Simulation summary

formula, space group, system, theory, remark, result, measured
Ti8VBi2, C2/m, -, r²SCAN, "metallic, and in good metals electrons carry most of the heat", "Pugh's ductility index (B/G) 1.99; longitudinal wave velocity 4.77 km s⁻¹; vt 2.62 km s⁻¹; average sound velocity 2.92 km s⁻¹; ΘD 329 K; κph,min 0.80 W/(m K)", -
NaBaAgSiO4, P-42c, -, r²SCAN, -, V/N 14 Å³ per atom, -
amorphous hafnium-oxygen (33.3 at.% Hf and 66.7 at.% O), -, "Pt_i, mean across sites", HSE06, this method failed its lab check; a learned potential made the glass, transition level ε(+3/+4) measured from the VBM 1.22 eV; transition level ε(+3/+4) measured down from the CBM 4.40 eV; transition level ε(+2/+3) measured from the VBM 1.15 eV; transition level ε(+2/+3) measured down from the CBM 4.46 eV; transition level ε(+1/+2) measured from the VBM 2.90 eV; transition level ε(+1/+2) measured down from the CBM 2.71 eV, -
Ba3As2S8, "P-3m1, trigonal", -, HLE16, -, calculated electronic band gap 1.7 eV, -
Sr3Al8, Immm, -, r²SCAN, -, plasma frequency ωp 3.57 eV; r.m.s. Fermi speed 5.41 ×10⁵ m/s; interconnect figure of merit ρλ 22.0 ×10⁻¹⁶ Ω m²; lowest Drude plasma frequency 1.66 eV; largest intraband plasma frequency 4.73 eV; resistivity × MFP along the best axis 12.3 ×10⁻¹⁶ Ω m², -
CaSc2In3, "P4/mmm, tetragonal", -, r²SCAN, -, product of resistivity and electron mean free path along the least favourable axis 37.4 ×10⁻¹⁶ Ω m², -
silver hexafluorotitanate, "P-31m, trigonal", -, HSE06, -, calculated Eg^dir 4.62 eV; calculated band gap including spin-orbit coupling 4.46 eV, -
Sc4PdAl12, Im-3m, -, r²SCAN, -, lightness (L*) 82; CIELAB red-green coordinate a* -1; CIELAB b* 5; C* 5, -
FeU2S5, C2/c, -, r²SCAN, -, elastic tensor component C44 46.6 GPa; elastic tensor component C55 53.8 GPa; elastic tensor component C66 39.3 GPa; elastic tensor component C15 2.6 GPa; elastic tensor component C25 -2.0 GPa; elastic tensor component C35 3.0 GPa, -
Pd4Ag3Al, I4/mmm, on the lattice of Pd4Zn3Al, N12, -, calculated electronic band gap 0.0 eV, -
YMg2Cr3S8, "R-3m, rhombohedral", -, r2SCAN and HSE06, -, electronic part of the relative permittivity (εel) 6.11; ionic dielectric constant 4.27; RI 2.47; birefringence δ 0.139; sub-gap reflectivity R 0.180; clamped-ion polarisability 42.6 Å³ per formula unit, -
Ti4GeSbN2, "P-6m2, hexagonal", -, r²SCAN, -, real part of the dielectric constant at a wavelength of 633 nm -0.92; imaginary part of the dielectric function at 633 nm 20, -
LaY4Te6, "Cmcm, orthorhombic", -, r2SCAN+rVV10, -, shear modulus 25 GPa; Young modulus 66 GPa, -
amorphous In10Ge5S85, -, -, r2SCAN+rVV10, a learned potential made the glass; its conductivities tend to be high, amorphous limit of thermal conductivity (Cahill–Pohl) at 300 K 0.35 W/(m K); Cahill–Pohl κ_min(T → ∞) 0.36 W/(m K); longitudinal sound speed cL 2.77 km s⁻¹; transverse sound speed cT 1.49 km s⁻¹, -
RuSe2(100) contacted by TmAu(111), -, -, r2SCAN+rVV10 with HSE06 band edges, this method failed a lab check: a barrier's change between two metals on one substrate; 4f levels left out, n-type Schottky barrier height 0.0737 eV; p-type Schottky barrier height 1.15 eV, -
MgNbOsGa, "F-43m, cubic", -, GGA-PBEsol, -, mh* (harmonic average over directions) 0.463 mₑ; Hill shear modulus 64.61 GPa; Hill-averaged Young's modulus 173.3 GPa; elastic stiffness coefficient c11 217.8 GPa; elastic stiffness coefficient c12 164.5 GPa, -
La2Hf2O5Se2, "I4/mmm, tetragonal", absolute temperature 300 K, r²SCAN, -, κ_lat (a axis) 10 W/(m K); phonon thermal conductivity along b 10 W/(m K); κ_lat (c axis) 3.4 W/(m K), -
Zr3TeSe2, "R32, rhombohedral", -, GGA-PBEsol, -, K0 120 GPa, -
NbPtGe, "Pnma, orthorhombic", -, r²SCAN, -, Vzz(Nb) 2.50 ×10²¹ V/m²; EFG asymmetry parameter η at the Nb site 0.48; Nb NQCC (absolute value) 19.3 MHz; highest nuclear quadrupole resonance frequency of niobium 3.16 MHz; Vzz(Ge) 2.36 ×10²¹ V/m², -
Mo2B on a GaAs(110) substrate, -, -, r²SCAN, -, interfacial energy γ 1.62 J m⁻², -
Ti2Nb2Ru, "I4/mmm, tetragonal", -, GGA-PBEsol, -, heat of formation -0.3 eV/atom, -
Lu2ZrN3, "I4/mmm, tetragonal", spin-orbit: if heavy, "the Boltzmann equation for a metal (r2SCAN, scaled by Ziman's formula, with PBEsol's spin-orbit correction)", -, "ρph(77 K) from Ziman's formula (r2SCAN, with any SOC correction) 1.16 uOhm cm", -
Mg2AgZn6, "C2/m, monoclinic", -, r²SCAN, -, electron occupation of the 4d subshell per silver atom 9.9; band center ε_4d − EF of occupied Ag states -5.63 eV; electron occupation of the 3d subshell per zinc atom 10; band center ε_3d − EF of occupied Zn states -7.85 eV, -
V2WTe6, "C2/m, monoclinic", -, r²SCAN, -, paramagnetic Curie–Weiss temperature -205 K, -
CaNdNiO4 (101), "I4mm, tetragonal", -, r²SCAN, -, E_surf 1.2 J m⁻², -
PdSO3, C2/m, -, r2SCAN+rVV10, -, energy above the convex hull 129 meV atom⁻¹; cohesive energy per atom 4.12 eV/atom; mass per unit volume 4.46 g/cm^3, -
BaGe7P12, R-3, -, HSE06, -, calculated electronic band gap 1.6 eV, "band gap 1.6 eV (powder, diffuse reflectance)"
CsGdCdTe3, "Cmcm, orthorhombic", -, r2SCAN+rVV10, -, vibrational contribution to the free energy at 50 K 14 meV atom⁻¹; vibrational contribution to the free energy at 100 K 5 meV atom⁻¹; vibrational contribution to the free energy at 200 K -29 meV atom⁻¹; vibrational contribution to the free energy at 298 K -74 meV atom⁻¹; vibrational contribution to the free energy at 600 K -259 meV atom⁻¹; vibrational contribution to the free energy at 1000 K -564 meV atom⁻¹, -
barium platinate, "P63mc, hexagonal", -, r²SCAN, -, electron DOS effective mass 8.4 mₑ; effective density of states for electrons at T = 300 K 6.1e+20 cm⁻³; energy separation between the two lowest conduction bands 0.00 eV; effective hole mass 3.1 mₑ; hole DOS effective mass 8.4 mₑ; effective density of states in the valence band at 300 K 6.1e+20 cm⁻³, -
Sr2RhF7, "P21/c, monoclinic", -, r²SCAN, -, elastic tensor component C46 1.9 GPa, -
KCaInCl4, I4mm, -, r2SCAN+rVV10, -, ⟨q_Bader⟩(K) 0.88 e; ⟨q_Bader⟩(Ca) 1.58 e; ⟨q_Bader⟩(In) 0.80 e; ⟨q_Bader⟩(Cl) -0.82 e, -
I4/m Nb5Te4(110) on P4mm BaTiO3(210), -, -, r2SCAN+rVV10, -, shortest film–substrate distance 1.85 angstrom; interface dipole (ID) 0.83 eV, -